Computed values

Compound, Space group, Functional, Result, measured
MgTi2O5, No. 15, DFT-HSE06, calculated direct band gap 4.50 eV, "MgTi2O5 (alloy, Cmcm): band gap 3.4 eV"
Cs2AgICl6, No. 139, DFT-HSE06, calculated direct band gap 0.60 eV; calculated Eg^SOC 0.30 eV; calculated smallest same-k valence-to-conduction gap with SOC 0.35 eV, -